Calculated properties

M-YTaO4 in C2/c was studied in r2SCAN, where its calculated bandgap energy equals 4.7 eV. When it is measured, the band gap is 5.0 eV (transmittance).

Within MS2, V_Sn⁰ in SnZrS₃Se in Imm2, #44 (vs. pure elements, 24 atoms/cell) (remark: doubtful: it includes the strain energy of another functional's geometry) is found to have a formation energy of 3.1 eV.

Within HSE06, In₂Zn₃BaO₇ in P6₃mc, #186 is found to have a calculated Eg^dir of 2.67 eV and a calculated band gap including spin-orbit coupling of 2.66 eV.

Mn₄MoV in C2, #5 was studied in r2SCAN, where its second-order elastic constant C11 equals 213 GPa, its second-order elastic constant C12 equals 45.1 GPa, its second-order elastic constant C13 equals 43.1 GPa, its second-order elastic constant C22 equals 190 GPa, its second-order elastic constant C23 equals 44.3 GPa and its second-order elastic constant C33 equals 202 GPa.

Within r2SCAN, InIr₂Ca₂ in C2/c, #15 is found to have a L* value of 74, an a* of 0.00, a colour coordinate b* of -1 and a chroma C* of 1.

Pd6Ag2Ge in P-62m was studied in r2SCAN, where its unscreened Drude ħω_p equals 4.95 eV, its lowest bare plasma energy over all polarisations equals 4.50 eV, its −ε1/ε2 at 633 nm equals 0.41, its total solar absorptance of an opaque surface equals 36 %, its VLT (10 nm film) equals 26 % and its hyperbolic bandwidth equals 0.00 eV.

Pt₂MgScCa in I4̄m2, #119 was studied in r2SCAN, where its 3d-projected electron count per Sc site in the occupied bands equals 1.9, its occupied Sc 3d band center relative to the Fermi level equals -2.42 eV, its 5d-projected electron count per Pt site in the occupied bands equals 9.3 and its occupied Pt 5d band center relative to the Fermi level equals -3.45 eV.

Within r2SCAN, Pt₂Ba₅O₉ in P321, #150 is found to have an electron density-of-states effective mass of 7.6 m₀, a conduction band effective density of states Nc at 300 K of 5.2e+20 cm^-3, an energy offset of the second conduction band from the first of 0.00 eV, a hole mass of 6.6 m₀, a valence-band density-of-states effective mass of 7.3 m₀ and a VB effective density of states at 300 K of 4.9e+20 cm^-3.

Sb₂O₁₃Se₄ in Pc, #7 was studied in r2SCAN, where its rate of change of the band gap with pressure equals 73.6 meV/GPa, its calculated ∂Eg/∂(ln V) equals -3.13 eV, its calculated V(∂Eg^dir/∂V) equals -3.13 eV and its bulk modulus −V(∂P/∂V) equals 42.5 GPa.

Within r2SCAN, PtCo₂S₄ in Fd3̄m, #227 is found to have a B0 of 143 GPa.

Re₂Sr₂BaO₉ in R3̄m, #166 was studied in r2SCAN, where its mean net atomic charge of Ba from Bader analysis equals 1.59 e, its mean net atomic charge of Sr from Bader analysis equals 1.67 e, its mean net atomic charge of Re from Bader analysis equals 2.77 e and its mean net atomic charge of O from Bader analysis equals -1.17 e.

orthorhombic ScAlN₂(110) [wurtzite (10-10)] on a cubic InAs(110) substrate was studied in r²SCAN+rVV10, where its interface separation energy equals 0.834 J/m², its minimum atom–atom distance between film and substrate equals 1.98 Å and its interface dipole Δ equals -1.95 eV.